Simulation summary

TbFe3(BO3)4 (R32) by r²SCAN+U and HSE06 => static permittivity 15.4
RbVO(PO₄) (rubidium vanadyl phosphate) (P2₁2₁2₁) by r²SCAN+U => rms displacement along one axis at 0 K (Rb) 0.051 Å, rms displacement along one axis at 0 K (V) 0.042 Å, rms displacement along one axis at 0 K (P) 0.043 Å, rms displacement along one axis at 0 K (O) 0.065 Å
BCo₃Zr (Pm-3m), in the ZrRh₃B lattice by HSE12s => calculated band gap 0.00 eV
CuGaMnS₃(51-2) slab (Cm) by r2SCAN => surface energy 0.57 J/m²
MgHfO₃ (magnesium hafnate) (R-3) by r2SCAN => lowest optical phonon at the zone centre (negative if imaginary) 131.1 cm⁻¹, mean lattice thermal conductivity at 300 K 9.364 W/(m K), lattice thermal conductivity across the c axis at 300 K 9.516 W/(m K), mean lattice thermal conductivity at 300 K with a single isotope of each element 9.424 W/(m K)
Ag₂GeO₃ (silver metagermanate) (P2₁2₁2₁) by r2SCAN => mean Bader charge (Ag) 0.62 e, mean Bader charge (Ge) 2.43 e, mean Bader charge (O) -1.22 e
SrAu10Ga2 (Fmmm) by r2SCAN => states at Fermi level with spin-orbit coupling 0.27 per eV per atom
Ba₄NiP₁₂Pt₇ (P-1) by WC (remark: doubtful: it includes the strain energy of another functional's geometry) => energy of mixing from BaPt2P3 and BaNi2P3 in the P21/c structure 12.44 meV/atom
Ag₂Br₆U (R-3) by r²SCAN+U => energy above hull 2 meV/atom, density 5.43 g/cm³
ZrV2N (P4/nmm) by r2SCAN => bulk modulus 217 GPa
Ca₂MgO₆Te (C2/m) by r2SCAN => shear modulus 73.3 GPa, Young's modulus 187 GPa, Poisson ratio 0.28, density 4.65 g/cm³, hydrostatic bulk modulus 138 GPa, universal anisotropy index 0.29
B₃N₂P (R32) by rev-vdW-DF2 => hole mass (harmonic mean over directions) 0.884 m_e, shear modulus (Hill average) 40.59 GPa, Young's modulus (Hill average) 98.76 GPa, elastic constant C11 349.5 GPa, elastic constant C12 31.47 GPa
La₄NSn₂ (I4/mmm), 119Sn Mössbauer parameters by r2SCAN => isomer shift against CaSnO3 or SnO2 (Sn) 1.84 mm/s, quadrupole splitting (Sn) 0.50 mm/s, field gradient Vzz (Sn) -6.09 ×10²¹ V/m², field gradient's asymmetry (Sn) 0.00
NZr₂ (Pnnm) by LDA => density of states within about 0.2 eV of the Fermi level 0.537 states/eV per atom
Ca₅P₈ (C2/m), Ge_P defect, Wyckoff position 4i (0.45, 0, 0.34) by r²SCAN with HSE06 band edges => transition level above valence band (+1/-1) 0.20 eV, transition level below conduction band (+1/-1) 1.68 eV
CaLu2ZrS6 (C2/m) by r²SCAN+rVV10 => volume 24.4 Å³ per atom
C₁₈H₁₇ClFNOS (P2₁) by r²SCAN+rVV10 => field gradient Vzz (O) -18.2 ×10²¹ V/m², field gradient's asymmetry (O) 0.28, quadrupole coupling size (O) 11.3 MHz, highest NQR line (O) 3.33 MHz, field gradient Vzz (N) -9.95 ×10²¹ V/m², field gradient's asymmetry (N) 0.20
2H-tungsten diselenide, +1.5% uniaxial deformation along [11-20] by rev-vdW-DF2 => lowest optical phonon at the zone centre (negative if imaginary) 21.85 cm⁻¹, mean lattice thermal conductivity at 300 K 33.55 W/(m K), lattice thermal conductivity across the c axis at 300 K 49.23 W/(m K), lattice thermal conductivity along the c axis at 300 K 2.198 W/(m K), mean lattice thermal conductivity at 300 K with a single isotope of each element 35.89 W/(m K) [experiment: unstrained WSe2 (P63/mmc): thermal conductivity = 2.45 W/(m K) (along c, 295 K, time-domain thermoreflectance), thermal conductivity = 40 W/(m K) (in the basal plane, 295 K, time-domain thermoreflectance)]
BaGaLaO₄(012) slab (P2₁2₁2₁) by r2SCAN => surface energy 1.01 J/m²
Nb3Mo2Pd (P4/mmm) by PET-MAD-S 1.6 (machine-learned potential) => energy of formation -0.18 eV per atom
CoCr₂Fe₃O₂₄P₆ (R3) by HSE06 => calculated least direct gap 3.00 eV
HfSi₂ (hafnium disilicide) (P6₂22) by r2SCAN => nearest neighbours (Si–Si) 2.65 Å, nearest neighbours (Hf–Si) 2.71 Å
MgFe2O4 (Imma) by r²SCAN+rVV10 => volume 10.3 Å³ per atom [experiment: MgFe2O4 (P4122): volume = 9.98 Å³/atom (diffraction)]
NbVRu (P4/nmm) by r2SCAN => states at the Fermi level per eV per atom of its element (Nb 4d) 0.99, states at the Fermi level per eV per atom of its element (V 3d) 0.47, states at the Fermi level per eV per atom of its element (Ru 4d) 0.43
ordered LaNi₂Sb₀.₅As₁.₅ (P-4m2) by r2SCAN => interband ε2 (0.5 eV) 72, interband ε2 (0.75 eV) 36, interband ε2 (1 eV) 21, interband ε2 (1.25 eV) 18, interband ε2 (1.5 eV) 16, interband ε2 (2 eV) 15
OSe₂VY (C2/m), Ca_Y defect, 1 of 6 replaced by PBEsol => substitution energy 0.84 eV
CeK₄Se₈Y₃ (R-3m) by r²SCAN+rVV10 => field gradient Vzz (Y) 1.35 ×10²¹ V/m², field gradient's asymmetry (Y) 0.33
PbFCl-type yttrium fluorosulfide, Yᵢ defect, at the allowed chemical potentials that minimize its formation energy by r²SCAN with HSE06 band edges (remark: further charges may be stable) => formation energy with Fermi level in mid gap 3.26 eV
CaN₃Ti₂ (Immm) by r2SCAN => plasma frequency 2.90 eV, rms Fermi velocity 3.05 ×10⁵ m/s, resistivity times mean free path 20.8 ×10⁻¹⁶ Ω m², lowest plasma frequency 2.49 eV, highest plasma frequency 3.35 eV, resistivity times mean free path along best axis 18.0 ×10⁻¹⁶ Ω m²
GaRhO3 (R-3), at 300 K by r2SCAN => lattice thermal conductivity 19 W/(m K), isotopically pure lattice thermal conductivity 19 W/(m K), lattice thermal conductivity in 100 nm grains 9.9 W/(m K), lattice thermal diffusivity 6.4 mm²/s, isochoric heat capacity 2.99 MJ/(m³ K), heat capacity weighted anharmonic linewidth percent of frequency 1.3
Ca₂Ga₂Se₅(0001) slab (P-3m1) by r²SCAN+rVV10 => surface ionization energy 5.40 eV
P6₄22 TaSi₂(0001) covered by Fm-3m Co₂MnAl(111) by r²SCAN+rVV10 => work of separation 4.73 J/m², shortest distance across 2.15 Å, contact potential -0.03 eV